Pu3InK4O12 (space group No. 139) by r2SCAN shifted to the HSE06 gap -> RI (long-wavelength limit) 2.28, optical dielectric constant 5.18, n(589 nm) 2.77, optical anisotropy Δn in the long-wavelength limit 0.052, optical anisotropy Δn (589 nm) 0.362, direct-transition absorption onset at α = 1 × 10⁴ cm⁻¹ 2.04 eV
BaCaMgAs2 (space group Cmc21), electrons by r2SCAN+SOC (remark: The undoped crystal's own electrons and holes change the coefficient by 10 μV/K or more up to 10¹⁸ per cm³ at 900 K, and the second set's often at heavier doping and lower temperature too. Those values hang on the gap, and on giving electrons and holes the same relaxation time. r2SCAN usually makes a gap too narrow. HSE06 gives these bands a gap of 1.19 eV) -> maximum power factor divided by relaxation time at 300 K with a Seebeck coefficient magnitude of at least 100 μV/K 3.7 ×10¹⁰ W/(m K² s), maximum power factor divided by relaxation time at 600 K with a Seebeck coefficient magnitude of at least 100 μV/K 11 ×10¹⁰ W/(m K² s), maximum power factor divided by relaxation time at 900 K with a Seebeck coefficient magnitude of at least 100 μV/K 28 ×10¹⁰ W/(m K² s)
Fe3U2Si5 (space group No. 72) by r2SCAN meta-GGA -> second-order elastic constant C44 104 GPa, second-order elastic constant C55 91.7 GPa, second-order elastic constant C66 109 GPa
PtY2SrO6 (space group No. 14) by r2SCAN meta-GGA -> distance to the convex hull 126 meV atom⁻¹, atomisation energy per atom 5.97 eV atom⁻¹, mass density 6.70 g/cm³, heat of formation with spin-orbit effects included -2.706 eV atom⁻¹
film of Mo(110) on ZnO(10−10) by r2SCAN+rVV10 (remark: this method failed a lab check: a work of adhesion's change between two substrates) -> ideal work of separation (W_sep) 2.30 J/m^2, work of adhesion Wad (at most 2γ_metal) 2.30 J/m^2, contact angle 109 deg
Ba2AlNbO6 (barium aluminum niobate) (space group No. 225), 1.5 GPa by DFT (PBEsol) -> lowest optical phonon frequency at Γ (imaginary shown as negative) 136.3 cm^-1, relative permittivity εr (electronic contribution, averaged over directions) 4.950, static refractive index n(0) averaged over directions 2.225, birefringence n∥ − n⊥ relative to the optic axis 0.000
Ni2SrB2N (space group No. 139), at the lattice parameters of SrRh2B2N by HSE06 hybrid DFT -> calculated band gap Eg 0.00 eV
FeTaGe (space group No. 62) by r2SCAN meta-GGA -> centroid of the Ta-projected phonon DOS 124 cm^-1, centroid of the Fe-projected phonon DOS 208 cm^-1, centroid of the Ge-projected phonon DOS 224 cm^-1
Al45V7 (space group No. 12) by r2SCAN meta-GGA -> second-order elastic constant C44 62.4 GPa, second-order elastic constant C55 78.8 GPa, second-order elastic constant C66 71.8 GPa, second-order elastic constant C15 -1.1 GPa, second-order elastic constant C25 -5.4 GPa, second-order elastic constant C35 -1.4 GPa
BiAu (space group No. 194) by r2SCAN+rVV10 -> wavelength of the dip in reflectivity 480 nm, R_min at the reflectivity dip 49 %
Hg3Tl2S4 (space group No. 15), structure from r2SCAN with the rVV10 vdW correction by DD-RSH-CAM with spin-orbit coupling -> calculated band gap Eg 2.37 eV; vs measured: optical gap 2.05 eV (at an unstated temperature)
InZr3 (space group No. 139) by r2SCAN meta-GGA -> number of 4d electrons per zirconium atom in filled states 3.1, centre of gravity of the occupied Zr 4d states with respect to the Fermi energy -1.41 eV, number of 5s electrons per indium atom in filled states 1.1, centre of gravity of the occupied In 5s states with respect to the Fermi energy -6.26 eV, number of 5p electrons per indium atom in filled states 2.5, centre of gravity of the occupied In 5p states with respect to the Fermi energy -2.35 eV
Fe3MnTa4 (space group No. 123) by r2SCAN meta-GGA -> D(EF) with spin-orbit interaction 0.50 per eV per atom, E_coh (SOC) 5.97 eV atom⁻¹
β-Ir2NdSi2 by r2SCAN meta-GGA -> r2SCAN electron-phonon resistivity at 300 K in the lowest-resistivity direction 30.71 uOhm cm
Fe2BaCl8 (space group No. 15) by r2SCAN+U+rVV10 -> calculated monolayer band gap 2.90 eV
SrBaTe2 (space group No. 166) by r2SCAN+rVV10 -> average on-site harmonic force constant for barium 63 N/m, average on-site harmonic force constant for strontium 58 N/m, average on-site harmonic force constant for tellurium 61 N/m